First-principles data

| compound | space group | case | functional | atomic volume [Å^3/atom] | lab value |
|---|---|---|---|---|---|
| potassium protactinium uranium telluride K2PaUTe4 | No. 10 | - | r²SCAN+rVV10 | 36 | - |
| CuSn4 intermetallic | No. 68 | uniaxial strain ε = +1% along [010] | DFT (PBEsol) | 23 | - |
| C10H12N2O4 | P-1 | - | BEEF-vdW | 10 | volume 9.23 Å³/atom (294 K, diffraction) |
| Zr2GeC MAX phase | - | - | r2SCAN meta-GGA | 17 | - |